DFT results

- Na2PuBr5 in Cmcm: r2SCAN+rVV10 volume per atom 35.1 Å³/atom
- bixbyite Y2O3, Al(Y)–V(Y) complex: HSE μ_spin(q = -3) 0 μ_B
- KTlNiF6 in P-31c: r2SCAN+U formation energy relative to the convex hull 38 meV per atom, crystal density 4.57 g/cc, energy of formation including the spin-orbit interaction -2.343 eV/atom
- IrAs3 in Im-3: SCAN bulk modulus B 150 GPa [measured: bulk modulus 150 GPa (skutterudite)]
- B5N3As2 in Imm2: PET-MAD-S 1.6 (machine-learned potential) lowest zone-centre optic mode frequency (negative when imaginary) 189.4 1/cm
- Mn2VGe in Fm-3m: r²SCAN saturation magnetization 1.03 T, spin polarisation at the Fermi level 46 %
- MgCdZn4O6 in P3m1: GGA-PBEsol C13 100.6 GPa, C33 201.6 GPa, C44 27.62 GPa, νH 0.379, polycrystalline longitudinal sound velocity 5.657 km s⁻¹, polycrystalline transverse sound velocity 2.494 km s⁻¹
- YHf2Fe9 in R-3m: r²SCAN elastic constant C11 262 GPa, elastic constant C12 79.5 GPa, elastic constant C13 91.3 GPa, elastic constant C33 278 GPa, elastic constant C44 76.8 GPa, elastic constant C14 9.4 GPa
- Sr3Te2Se in P-3m1: r2SCAN+rVV10 ratio of bulk to shear moduli (K/G) 1.56, longitudinal sound velocity 3.93 km s⁻¹, shear-wave speed cs 2.31 km s⁻¹, Debye velocity 2.56 km s⁻¹, θD 234 K, theoretical minimum κL 0.45 W m⁻¹ K⁻¹
- Li8CeO6 in R-3: HSE calculated band gap 4.71 eV
- Pt: r²SCAN shear modulus 50.1 GPa, E 142 GPa, transverse contraction ratio 0.41, crystal density 21.2 g/cc, bulk modulus B 272 GPa, universal anisotropy index A^U 0.07 [measured: shear modulus 61 GPa (fcc, commercial purity), Young's modulus 172 GPa (293 K), Poisson's ratio 0.39 (298 K), density 21.45 g/cm³ (native platinum), bulk modulus 277 GPa (298 K)]
- Li3PrPm2Se6 in C2/m: r²SCAN (remark: 4f levels left out) formation energy relative to the convex hull 5 meV per atom, crystal density 5.15 g/cc
- Hg3CdTe4 in P-43m, interstitial Zn: the study of a defect (r2SCAN+rVV10, against HSE06's band edges) E_f(defect) at EF = (EV + EC)/2 for the most favorable chemical potentials 0.83 eV, energy to form the interstitial from its elemental reservoir at a mid-gap Fermi level 0.08 eV
- (C4H8N10)Cl2·2H2O in P-1: r2SCAN+rVV10 elastic constant C44 10.0 GPa, elastic constant C55 13.2 GPa, elastic constant C66 16.7 GPa, elastic constant C14 -0.7 GPa, elastic constant C15 -1.7 GPa, elastic constant C16 6.8 GPa
- K2SnCl2F4 in I4/mmm: HSE calculated smallest valence-to-conduction band separation at the same k-point 6.22 eV, calculated electronic band gap Eg with SOC included 6.08 eV, calculated minimum vertical band gap in the presence of SOC 6.19 eV
- ScOsGe2 in Pbam: r²SCAN germanium 4p occupation number per atom 2.9, EF-referenced center of mass of the occupied Ge 4p partial DOS -3.84 eV
- ZnTe in P63mc, (10-10) surface, 11.1 Å film: r²SCAN E_vac − E_CBM 3.61 eV [measured: ZnTe (F-43m): surface electron affinity 3.53 eV]
- Ba3Ag2In3 in Cmcm: r²SCAN average atomic basin volume of barium from Bader analysis 31.2 Å³, average atomic basin volume of silver from Bader analysis 29.9 Å³, average atomic basin volume of indium from Bader analysis 36.1 Å³
- a-Al–N–O (42.9 at.% Al, 14.3 at.% N and 42.9 at.% O), point defect Au(Al), site-to-site average: r²SCAN (remark: the same calculation in HSE06 failed its lab check in oxides; a learned potential made the glass) (0/1+) level relative to the valence band maximum 0.50 eV, acceptor ionization energy (1−/0) 1.88 eV, (2−/1−) level relative to the valence band maximum 2.00 eV, (2−/0) level relative to the valence band maximum 1.94 eV
- LuS (100) (Fm-3m) on a CoPt (001) (P4/mmm) substrate: r2SCAN+rVV10 interface separation energy 3.64 J/m^2, shortest distance across the interface 2.87 Å, contact potential difference Φ(film) − Φ(substrate) -2.86 eV
- Am2O2I in C2/m: r²SCAN magnetic moment per atom 2.60 μ_B/atom
- Y2Cu2O5 in Pnma: r2SCAN+U E_f -2.51 eV/atom [measured: Y2Cu2O5 (Pna21): formation enthalpy -2210 kJ/mol (powder, 298.15 K)]
- HgZn5Te6 in R3, point defect Zn(Te) (q = 0) (site 2 of 4), 24-site supercell, all Δμ = 0 relative to the elemental phases: DFT-LDA (remark: doubtful: it includes the strain energy of another functional's geometry) ΔEf 3.74 eV
- VW4Cr5 in P4/mmm: r²SCAN calculated band gap 0.00 eV